Simulation summary

formula	symmetry	system	lab value	method	remark	result
Cs3Sc3NpSe8	R-3m	-	-	r2SCAN+rVV10	-	average volume of cesium atoms by Bader partitioning 36.5 Å^3; average volume of scandium atoms by Bader partitioning 11.0 Å^3; average volume of neptunium atoms by Bader partitioning 20.1 Å^3; average volume of selenium atoms by Bader partitioning 35.9 Å^3
KPbCrF6	P-31c	-	-	r2SCAN+U	-	μ_0M_s 0.24 T
La2Pd2O7	Fd-3m	at 300 K	-	r²SCAN	-	median phonon mean free path for heat conduction 91 nm; median vg (heat carriers) 3.0 km s⁻¹; τ_median of heat-conducting phonons 18 ps
CsVO3	Pbcm	-	volume = 19.11 Å³/atom (diffraction)	optB86b-vdW	-	average volume per atom 19 Å³/atom
Zr3SnC	Pm-3m	(210) surface	-	r²SCAN	-	surface energy γ 1.7 J/m2
molybdenum dioxide (100) (P4_2/mnm) on top of Sr3Sn2O7(100) (Cmcm)	-	-	-	r2SCAN+rVV10	this method failed a lab check: work of separation	work of separation per unit area 0.438 J/m2
Sr2HfSe4	I4/mmm	-	-	MACE-MPA-0 (machine-learned potential)	without LO-TO splitting	highest-frequency Γ mode without LO–TO splitting 234 cm^-1
HfCo4Al8	I4/mmm	-	-	r²SCAN	-	Hf 5d electron count per atom (filled states) 3.2; hafnium 5d band centre (filled states only, Fermi level at zero) -2.54 eV; Co 3d electron count per atom (filled states) 8.1; cobalt 3d band centre (filled states only, Fermi level at zero) -1.69 eV; Al 3p electron count per atom (filled states) 2.3; aluminum 3p band centre (filled states only, Fermi level at zero) -4.10 eV
CaThN2	I4_1/amd	-	-	r²SCAN	-	Th quadrupolar coupling constant CQ (absolute value) 1002 MHz; Th NQR frequency ν_NQR (highest line) 301 MHz; electric field gradient (EFG) Vzz at nitrogen nuclei -1.48 ×10²¹ V/m²; N-site field-gradient asymmetry parameter 0.78; N quadrupolar coupling constant CQ (absolute value) 0.734 MHz; N NQR frequency ν_NQR (highest line) 0.694 MHz
AlN	-	Ru migration by the interstitial mechanism, wurtzite, charge +2	-	r²SCAN	this method missed its lab check	E_mig (within the (0 0 1) plane) 3.28 eV
KFe3(SeO4)2(OH)6	R-3m	-	-	r2SCAN+U	-	total magnetic moment per atom 0.2 μB per atom
K4Ag3O6	C2/m	-	-	r²SCAN	-	total magnetic moment per atom 0.0 μB per atom
Hf3Pd2ZnAl3	P-62m	-	-	r²SCAN	-	electronic DOS at the Fermi energy 0.44 per eV per atom
CaPd2Au	P4/mmm	-	-	r²SCAN	-	avg. Bader charge (Ca) 1.35 e; avg. Bader charge (Pd) -0.39 e; avg. Bader charge (Au) -0.57 e
MgCa	Pm-3m	-	-	MACE-MPA-0 (machine-learned potential)	-	bulk modulus 24 GPa
Cu2ZnSiTe4	I-4	-	-	r²SCAN	-	bulk modulus 56 GPa